Ac₃MnAlS₇ (space group P6₃) by r²SCAN => volume 24.8 Å³ per atom
BaIn$_2$O$_4$ (space group Pnma) by r2SCAN with spin–orbit coupling => r2SCAN gap with the coupling 2.50 eV [experimental value: BaIn2O4 (monoclinic, P21/c): band gap 2.8 eV (powder, diffuse reflectance)]
α-SrGe(PO$_4$)$_2$ by r²SCAN => rms displacement at 298 K (Sr, a) 0.086 Å, rms displacement at 298 K (Sr, b) 0.101 Å, rms displacement at 298 K (Sr, c) 0.097 Å, rms displacement at 298 K (Ge, a) 0.064 Å, rms displacement at 298 K (Ge, b) 0.058 Å, rms displacement at 298 K (Ge, c) 0.062 Å
Ca$_3$AlSb$_3$ (space group Pnma) by r2SCAN+rVV10 => bulk modulus 43 GPa [experimental value: bulk modulus 39.1 GPa (polycrystal, 300 K, ultrasonic sound velocities)]
Hf$_2$GaC (space group P6$_3$/mmc) by r²SCAN => plasma energy 4.3 eV, root mean square Fermi speed 0.66 ×10⁶ m/s, states of both spins at Fermi level 0.26 per eV per atom, electron phonon coupling lambda 0.29, transport electron phonon coupling 0.34, phonon energy below which half of the transport coupling lies 15 meV
Sr3(BO3)2 (space group R-3c) by an estimate of Ce³⁺'s light (PBEsol ΔSCF and a learned potential's force constants, scaled to measurement) => estimated energy of Ce³⁺'s 5d-4f emission 3.13 eV
Sr3Ga4O9 (space group P-1), F on O's site, site 2i at 0.29 0.24 0.2, in the growth that favours it most by r2SCAN with HSE06 band edges => formation energy with Fermi level in mid gap -0.10 eV
wurtzite CdSe (space group P6$_3$mc), under biaxial strain of +2% in the (10$\bar{1}$0) plane by PET-OMat-S (machine-learned potential) (remark: without LO-TO splitting) => highest zone-center phonon frequency 165 cm⁻¹
Rb$_2$Zn$_3$PuF$_{12}$ (space group C2/m) by r2SCAN+U => net magnetic moment 0.22 μB per atom
AuCu I by AM05 => density of states within about 0.2 eV of the Fermi level 0.273 states/eV per atom, mean Fermi velocity 9.703 10⁵ m/s
Ba$_2$NiF$_6$ (space group Cmce) by HSE06 => calculated least direct gap 4.81 eV
SbAsTeSe$_2$ (space group Cm) by r2SCAN+D3(BJ) => formation energy -0.14 eV per atom
Ti$_4$N$_3$ (space group Cmmm), -2.25% [010] uniaxial strain, lateral dimensions fixed by r²SCAN => density of states within about 0.2 eV of the Fermi level 0.483 states/eV per atom, energy relative to the unstrained cell 7.395 meV/atom, uniaxial stress, positive in tension -10.22 GPa
antiperovskite Co$_3$InN by r²SCAN => nearest neighbours (Co–N) 1.91 Å, nearest neighbours (Co–In) 2.70 Å
RbKNa$_2$I$_4$ (space group P2/m) by r2SCAN shifted to the HSE06 gap with spin–orbit coupling => refractive index at long wavelengths 1.78, electronic permittivity 3.17, refractive index at 589 nm 1.82, birefringence at long wavelengths 0.006, birefringence at 589 nm 0.006, Abbe number 25
CaSO$_4$ (010) deposited on BaHCl (001) by r2SCAN+rVV10 with HSE06 band edges => valence offset (film less substrate) -2.45 eV, conduction offset (film less substrate) 1.33 eV
HfCuSi$_2$ (space group P4/nmm) by r²SCAN => quadrupole coupling size (Cu) 4.91 MHz, highest NQR line (Cu) 2.45 MHz
CaLa3O4Se3 (space group Amm2) by r²SCAN => absorption of a small sphere in water (400 to 700 nm) 21 μm²/μm³, absorption of a small sphere in water (700 to 1350 nm) 1.9 μm²/μm³
TaFeRuGa (space group F-43m) by r²SCAN => calculated band gap 0.28 eV
hexagonal C (0001) on top of Ca$_2$SnO$_4$ (010) by r2SCAN+rVV10 with HSE06 band edges (remark: this method failed a lab check: a barrier's change between two metals on one substrate) => electron barrier 2.76 eV, hole barrier 1.72 eV
gillespite II (BaFeSi$_4$O$_{10}$), for T = 300 K by r2SCAN+U => isochoric heat capacity 1.92 MJ/(m³ K)
paracelsian-type SrGa$_2$Si$_2$O$_8$, for T = 600 K by r²SCAN => lattice thermal conductivity (a) 1.7 W/(m K), lattice thermal conductivity (b) 1.6 W/(m K), lattice thermal conductivity (c) 1.9 W/(m K)
Zn$_{12}$Sn$_5$Si$_7$N$_{24}$ (space group P1), Al at the Si position (Al$_{Si}$) by r2SCAN, against HSE06's band edges => defect's acceptor level, above the valence-band top 0.47 eV, defect's deepest level, from the nearer band edge 0.47 eV
Sc$_2$RhAu (space group P4/mmm) by r²SCAN => absorption of a small sphere in water (400 to 700 nm) 25 μm²/μm³, absorption of a small sphere in water (700 to 1350 nm) 7.0 μm²/μm³
MgCoP$_4$O$_{12}$ (space group C2/c) by r2SCAN+U => field gradient Vzz (Mg) 0.61 ×10²¹ V/m², field gradient's asymmetry (Mg) 0.32, quadrupole coupling size (Mg) 2.93 MHz, highest NQR line (Mg) 0.861 MHz, field gradient Vzz (Co) -9.03 ×10²¹ V/m², field gradient's asymmetry (Co) 0.86
KBiW$_2$O$_8$ (space group C2/c), for T = 600 K by r²SCAN => lattice thermal conductivity within one 100 nm grain (a) 1.2 W/(m K), lattice thermal conductivity within one 100 nm grain (b) 0.83 W/(m K), lattice thermal conductivity within one 100 nm grain (c) 1.4 W/(m K)
NaHgSb (space group P6$_3$mc) by r2SCAN+rVV10 => states at the Fermi level per eV per atom of its element (Hg 5d) 0.005, states at the Fermi level per eV per atom of its element (Sb 5s) 0.004, states at the Fermi level per eV per atom of its element (Sb 5p) 0.082
Ba$_2$BiInSe$_5$ (space group Cmc2$_1$) by r2SCAN+rVV10 => volume 30.4 Å³ per atom [experimental value: volume 30.29 Å³/atom (293 K, diffraction)]
CaCu$_2$Al$_5$ (space group Immm) by r²SCAN => resistivity times mean free path along worst axis 19.7 ×10⁻¹⁶ Ω m²
MgHgSi$_2$As$_4$(1 0 1) (space group I$\bar{4}$), top layer half a plane of Hg, then As, from the bulk band edges by r²SCAN => surface ionization energy 5.15 eV
Na$_4$Cd$_2$Bi$_2$O(1 0 2) (space group I4/mmm) by r2SCAN+rVV10 => surface energy 0.56 J/m²
In$_2$Si$_2$O$_7$ (space group C2/m), In on the Si site (In$_{Si}$) by r2SCAN with HSE06 band edges => zero phonon line (electron capture at charge 0) 3.25 eV, relaxation energy (electron capture at charge 0) 1.28 eV, mean phonon energy (electron capture at charge 0) 55 meV, lower bound on the Huang Rhys factor (electron capture at charge 0) 23.2, classical barrier to nonradiative capture (electron capture at charge 0) 0.76 eV, emission peak if radiative (electron capture at charge 0) 1.97 eV